HSE06 run on BeO in Pm-3n, Cl substituting for O, 1 in 24 finished: theoretical largest spacing between adjacent energy levels near the Fermi level = 6.074 eV, theoretical E_LUMO − E_HOMO = 0.000 eV [observed: undoped BeO (bromellite, P63mc): band gap = 10.2 eV]
r2SCAN+rVV10 run on Rb2ThPuS4 in P2/m finished: electronic DOS at the Fermi energy = 0.31 per eV per atom
r²SCAN run on La3Pd2In9 in Immm finished: number of 5s electrons per indium atom in filled states = 1.0, In 5s-band center vs. EF (occupied states) = -6.04 eV, number of 5p electrons per indium atom in filled states = 2.1, In 5p-band center vs. EF (occupied states) = -2.91 eV
HSE06 run on Ruddlesden–Popper NaNdTiO4 in P4/nmm (remark: 4f levels left out) finished: theoretical smallest direct gap = 4.34 eV
r²SCAN run on Ca4NPTe in Cmcm finished: lowest optical phonon frequency at Γ (imaginary shown as negative) = -31.34 cm⁻¹, mean clamped-ion dielectric constant = 6.809, polarization-averaged long-wavelength refractive index = 2.609
r2SCAN+rVV10 run on CsCoScSe3 in Cmcm finished: selenium 4p band centre (filled states only, valence band top at zero) = -2.54 eV
r²SCAN run on ThNp3O8 in Pm-3m finished: highest magnetic moment on any atom = 2.69 μB, Js = 0.64 T, energy by which FM order is favored over the best competing order = 5 meV per magnetic atom
HSE06 run on Cu2O in Pn-3m finished: bulk modulus K at the HSE06 level = 113 GPa, shear modulus calculated with the HSE06 hybrid functional = 11 GPa, HSE06 Young's modulus = 33 GPa [observed: bulk modulus = 114.4 GPa (cubic cuprite-type), shear modulus = 10.35 GPa (Cu2O type, Hill average from single-crystal elastic constants, ultrasonic pulse), Young's modulus = 30.12 GPa (cuprite, 293 K)]